When TiRh₃ (Pm3̄m) is calculated with DFT (PBEsol), the lowest ω_opt(Γ) (< 0 if imaginary) is 171.7 cm-1, the average linear thermal expansion coefficient at 300 K is 8.201 ppm/K, the Grüneisen coefficient at a temperature of 300 K is 2.208, the constant-pressure heat capacity at 300 K is 97.48 J/(mol K) and the S at 298.15 K is 122.12 J/(mol K). We ran DFT (PBEsol) on bcc metallic lithium (Li) (at 2 GPa) and found that its average linear thermal expansion coefficient at 300 K is 26.41 ppm/K, its Grüneisen coefficient at a temperature of 300 K is 0.761, its constant-pressure heat capacity at 300 K is 22.74 J/(mol K) and its S at 298.15 K is 25.49 J/(mol K). Experiment gives Li (Im-3m) at ambient pressure a linear thermal expansion coefficient of 46 10⁻⁶/K (298 K), a Grüneisen parameter of 0.81, a heat capacity of 24.8 J/(mol K) (298.15 K, evaluated compilation) and a standard entropy of 29.3 J/(mol K) (298.15 K). We ran DFT (PBE) on rocksalt scandium monosulphide (ScS) and found that its average linear thermal expansion coefficient at 300 K is 13.90 ppm/K, its Grüneisen coefficient at a temperature of 300 K is 1.947, its constant-pressure heat capacity at 300 K is 47.06 J/(mol K) and its S at 298.15 K is 55.56 J/(mol K). When NaI (Fm-3m) is calculated with DFT (PBE), the average linear thermal expansion coefficient at 300 K is 46.47 ppm/K, the Grüneisen coefficient at a temperature of 300 K is 1.807, the constant-pressure heat capacity at 300 K is 52.82 J/(mol K) and the S at 298.15 K is 101.18 J/(mol K). When NaI (Fm-3m) is measured, the linear thermal expansion coefficient is 44.7 10⁻⁶/K (cubic, single crystal), the Grüneisen parameter is 1.66 (NaCl structure, 298 K, thermal expansion data), the heat capacity is 52 J/(mol K) (cubic, 273 K) and the standard entropy is 98.53 J/(mol K) (298 K).